First-principles data

* Li$_{10}$Tl$_2$S$_7$ in P3m1, no. 156: r2SCAN+rVV10 theoretical band gap 0.71 eV
* Er$_3$Cu$_4$Si$_4$ in Immm, no. 71: GGA-PBE (remark: 4f levels left out) theoretical band gap 0.00 eV
* MnSb (manganese antimonide) in P6$_3$/mmc, no. 194, (11$\bar{2}$0) surface plane, 8.0 Å film: GGA-PBE theoretical band gap 0.00 eV
* Zr2NiAs2 in P63/mmc: r2SCAN+rVV10 theoretical band gap 0.00 eV
* In$_2$AlN$_3$ in P3m1, no. 156, on the lattice of Ga2AlN3: PBE+D3 theoretical band gap 0.88 eV
* HfMoO$_4$(TeO$_3$) in P1, no. 1: HSE06 theoretical band gap 4.84 eV
* cubic calcium titanate: GW (G0W0 from PBE) theoretical band gap 3.39 eV [experimental value: CaTiO3 (Pnma): band gap 3.6 eV (approximate)]
* ordered HgSe$_{0.5}$Te$_{0.5}$ in R3m, no. 160, on the lattice of Cd2SeTe: PBE+D3 theoretical band gap 0.00 eV
* Li$_8$GeO$_6$ in P31m, no. 157: HSE06 theoretical band gap 5.38 eV
* IrCo$_5$ in Amm2, no. 38, at 1.5 GPa: GGA-PBE theoretical band gap 0.00 eV
* Ba2FeGe2O7 in P-421m: r2SCAN+U theoretical band gap 1.89 eV
* CdPbS$_2$ in P$\bar{4}$m2, no. 115: HSE06@PBE theoretical band gap 1.78 eV
* BaS2 in C2/c: HSE06 theoretical band gap 2.73 eV [experimental value: BaS2 (C2/c): band gap 2.72 eV (nanostructure, diffuse reflectance)]
* FeSi-type osmium monosilicide in P2$_1$3, no. 198: GLLB-SC theoretical band gap 0.68 eV [experimental value: band gap 0.34 eV (cubic FeSi type, 300 K)]
* GeSbI$_2$ in P3m1, no. 156: HSE06 theoretical band gap 0.46 eV
* Li$_2$CuTaO$_4$ in C2/m, no. 12: r²SCAN theoretical band gap 1.99 eV
* CdTe (cadmium telluride), at 3 GPa: PBE0 theoretical band gap 2.39 eV [experimental value: CdTe (F-43m): band gap 1.4 eV (p-type electrode)]
* SrAl$_2$Te$_4$ in I422, no. 97: HSE06 theoretical band gap 2.15 eV
* defect chalcopyrite cadmium aluminum selenide: HSE06 theoretical band gap 3.09 eV [experimental value: optical gap 2.95 eV (assuming a direct transition, at room temperature, by optical transmittance and reflectance, on a single crystal)]
* LaAgCd$_2$Te$_4$ in P3m1, no. 156: HSE06 theoretical band gap 1.64 eV
* cristobalite-like germanium diselenide in I$\bar{4}$2d, no. 122: HSE06 theoretical band gap 2.44 eV [experimental value: GeSe2 (amorphous): optical gap 2.24 eV (298 K, approximate)]
* KNa2Sb in Fm-3m, at 1.5 GPa: PBE0@PBE theoretical band gap 2.36 eV [experimental value: KNa2Sb (cubic, Fm-3m): band gap 1.0 eV (p-type photocathode)]
* Rb2KSc(BO3)2 in P-3m1: DD-r2SCANH with spin-orbit coupling theoretical band gap 6.81 eV
* TbLuCF$_2$ in P3m1, no. 156: r²SCAN (remark: 4f levels left out) theoretical band gap 1.46 eV
* LaBiO$_2$Te in P4/nmm, no. 129: HSE06 theoretical band gap 0.98 eV
* LaBr$_3$ (lanthanum bromide) in P6$_3$/m, no. 176, on the lattice of LaCl3: RPBE theoretical band gap 3.14 eV [experimental value: LaBr3 (phase not stated): band gap 5.9 eV (10 K, Ce-doped, approximate determination, VUV luminescence excitation)]
* O3-type potassium chromite: r2SCAN+U theoretical band gap 3.32 eV
* Tl$_2$Cu$_3$Pd$_3$O$_8$ in C2/c, no. 15: HSE06+D3 theoretical band gap 1.65 eV
* Ag$_3$SbI$_6$ in R3, no. 146: r2SCAN+rVV10 theoretical band gap 2.17 eV
* LiCaSb in F-43m: HSE06 theoretical band gap 2.12 eV
* BNH$_2$ in R3m, no. 160: r2SCAN+rVV10 theoretical band gap 5.43 eV
* ReTiRa2O6 in P-3m1, no. 164: r2SCAN+U theoretical band gap 0.67 eV